DFT results

DFT (r2SCAN) predicts that HgRhLa (Cmcm) has a Re(ε) at 633 nm of -1.6 and an ε″(633 nm) of 22.
hybrid DFT (HSE06) predicts that Al2MnV (F-43m) has a computed minimum vertical band gap of 0.670 eV.
r²SCAN+rVV10 gives C13H17N3O4 (P-1) a Bader volume averaged over C sites of 8.5 Å³, a Bader volume averaged over H sites of 6.2 Å³, a Bader volume averaged over O sites of 15.7 Å³ and a Bader volume averaged over N sites of 10.8 Å³.
hybrid DFT (HSE06) gives Nb2BaO4 (P63/mmc) a computed minimum direct band gap of 1.24 eV and a computed E_gap with SO coupling of 1.25 eV.
DFT (LDA) gives PbS2 (Pnnm) a volume of 25.9 Å^3/atom.
DFT (PBEsol) predicts that Sn6CuAu3Ni2 (P-31c) (external pressure of 4 GPa) has a volume of 18.8 Å^3/atom.
DFT (PBEsol) gives CuYMgP2 (P3m1) a formation enthalpy of -0.93 eV per atom.
r²SCAN+U+rVV10 predicts that MnRb2Br4 (P21/m) has an effective mass m_n* for electrons 6° away from [101] of 0.43 m0 and an effective electron mass m*_e (⊥ to that direction) of 0.44 m0.
DFT (r2SCAN) predicts that ZnB2S4O16 (P21/c) has a hole effective mass at 8° from the normal to the bc plane of 7.2 m0, a b-axis hole effective mass of 9.8 m0 and a hole eff. mass (8° from c) of 40 m0.
GFN1-xTB (tight binding) predicts that SnSi7C8 (Fmm2) has a G_H of 126.9 GPa, an aggregate Young's modulus Y (VRH) of 313.3 GPa, a Poisson's ratio (Voigt–Reuss–Hill average) of 0.235 and a calculated Vickers hardness (empirical relation) of 19.16 GPa.
DFT (r2SCAN) gives CaZrO3 (R-3) a hole eff. mass (ab plane) of 4.0 m0 and a c-axis hole mass m_h,c of 6.4 m0.
DFT (r2SCAN) predicts that Ba2Ag3InSn4 (P-4m2) has a Ba-5d N(E_F) per eV per Ba atom of 0.42, an Ag-4d N(E_F) per eV per Ag atom of 0.088, an In-5s N(E_F) per eV per In atom of 0.076, an In-5p N(E_F) per eV per In atom of 0.16, a Sn-5s N(E_F) per eV per Sn atom of 0.046 and a Sn-5p N(E_F) per eV per Sn atom of 0.61.
hybrid DFT (HSE06) gives PaCs2S3 (Cmcm) a computed minimum direct band gap of 1.89 eV.
LAK gives B2 RuTi a formation enthalpy of -0.88 eV per atom. Measurements on it find a formation enthalpy of -154 kJ/mol (by calorimetry).
r²SCAN with hybrid band edges gives a-Nb0.9Hf0.1O2.1N0.23 on top of InAs (remark: a learned potential made the glass; this method failed its lab check) a conduction band offset (insulator relative to the semiconductor) of 1.987 eV and a valence band offset (hole barrier) of 2.255 eV.
DFT (r2SCAN) predicts that NiFeTi2Sb2 (R3m) has a peak center of the strongest Raman line of 266 cm⁻¹, a % of total integrated Raman intensity in the dominant peak of 21, a scattering efficiency of the strongest Raman line of 3700 ×10⁻⁹ per cm per sr, a summed Raman efficiency ΣS_i (all peaks) of 17000 ×10⁻⁹ per cm per sr and an average ion-clamped dielectric constant of 20.36.
hybrid DFT (HSE06) predicts that C20H34N2NiO4P2S4 (P-1) has a computed minimum direct band gap of 3.68 eV.
hybrid DFT (HSE06) gives a vacant rhodium site in delafossite RhCuO2 (remark: further charges may be stable) a (0/-) thermodynamic transition level above the valence band edge of 0.87 eV, a (0/-) thermodynamic transition level below the conduction band edge of 1.39 eV, a (-/2-) thermodynamic transition level above the valence band edge of 1.19 eV, a (-/2-) thermodynamic transition level below the conduction band edge of 1.06 eV, a (2-/3-) thermodynamic transition level above the valence band edge of 1.56 eV and a (2-/3-) thermodynamic transition level below the conduction band edge of 0.69 eV.
DFT (r2SCAN) predicts that NaSi6 (Cmcm) has a minimum Si–Si interatomic distance of 2.36 Å and a NN Na–Si separation of 3.19 Å.
DFT (r2SCAN) predicts that In3Pd4Hf (I4/mmm) has a NN Hf–Pd separation of 2.81 Å and a NN Pd–In separation of 2.81 Å.
r²SCAN+rVV10 with HSE06 band edges gives oxygen replacing chlorine in Al3DyCl12 (P3112) (6c site (0.28, 0.13, 0.38), most favorable growth conditions for this defect) a formation energy at the VBM for charge state +1 of 2.42 eV, a formation energy at the VBM for charge state 0 of 2.89 eV and a formation energy at the VBM for charge state -1 of 4.13 eV.
hybrid DFT (HSE06) predicts that KHBr2 (I4/mcm) (+3% shear deformation between [001] and [100]) has a computed minimum vertical band gap of 5.563 eV, a harmonic average of the effective mass of holes over crystal directions of 1.094 m0, an E_strained − E_unstrained of 0.349 meV/atom and a stress in shear of 0.127 GPa.
DFT (r2SCAN) predicts that Pb2MgReO6 (Fm-3m) has a C11 of 219 GPa, a C12 of 109 GPa and a C44 of 73.7 GPa.
DFT (r2SCAN) predicts that W2N (P63/mmc) has a high-energy cut-off of the phonon spectrum of 76 meV.